DFT results

Task: estimate the r2SCAN+rVV10 result for Pd2S (I41/amd).
Answer: density 8.22 g/cm³, energy above competing phases 49 meV/atom, cohesive energy 4.28 eV/atom and states at Fermi level 0.25 per eV per atom

Q: What does rVV10 give for PrHI2 (P6_3/mmc)?
A: The density is 5.726 g/cm³, the mean distance to the nearest neighbour is 2.818 Å, the lattice constant a is 4.146 Å, the lattice constant c is 15.42 Å and the mean distance from the Pr site to its 3 nearest neighbours is 2.394 Å.

Task: estimate the r2SCAN+U result for UAcBa2O6 (P2_1/c).
Answer: density 7.61 g/cm³

Q: What does PBE0 give for FeSi17N24 (Pm)?
A: The density is 3.28 g/cm³ and the energy above competing phases is 64 meV/atom.

Task: estimate the DFT-r2SCAN result for Ni2BaAsP (I4mm).
Answer: density 6.24 g/cm³, energy above competing phases 66 meV/atom, cohesive energy 4.33 eV/atom and states at Fermi level 0.69 per eV per atom

Q: What does r2SCAN+rVV10 give for amorphous O-Y-Si (18.2 at.% Y and 18.2 at.% Si, balance O) (remark: a learned potential made the glass)?
A: The density is 3.97 g/cm³.

Task: estimate the DFT-r2SCAN result for Ag3F5 (C2/m).
Answer: density 5.84 g/cm³, energy above competing phases 17 meV/atom, cohesive energy 2.88 eV/atom and states at Fermi level 0.28 per eV per atom

Q: What does DFT-r2SCAN give for Ni3W (Cm)?
A: The density is 12.84 g/cm³, the cohesive energy is 5.53 eV/atom and the states at Fermi level is 0.746 per eV per atom.

Task: estimate the DFT-r2SCAN result for Mo3GaO6 (P-1).
Answer: density 6.00 g/cm³, energy above competing phases 148 meV/atom and cohesive energy 5.48 eV/atom

Q: What does r2SCAN+rVV10 give for amorphous Al0.48Si0.24B0.19Zr0.09O1.67 (remark: a learned potential made the glass)?
A: The density is 2.882 g/cm³, the Young's modulus is 95.838 GPa, the mean coordination of the cations is 4.190, the mean bond length is 1.742 Å and the formation energy is -3.033 eV/atom.

Q: What does r2SCAN+rVV10 give for Sc3Se4 (Cmmm)?
A: The density is 4.77 g/cm³, the energy above competing phases is -10 meV/atom, the cohesive energy is 5.33 eV/atom and the states at Fermi level is 0.29 per eV per atom.

Q: What does DFT-r2SCAN give for InAgCs2Cl6 double perovskite?
A: The density is 4.002 g/cm³, the mean distance to the nearest neighbour is 2.793 Å, the lattice constant a is 10.52 Å and the mean distance from Cs to its 12 nearest neighbours is 3.720 Å.
In experiments on it, a = 10.481 Å (cubic double perovskite (elpasolite), powder XRD).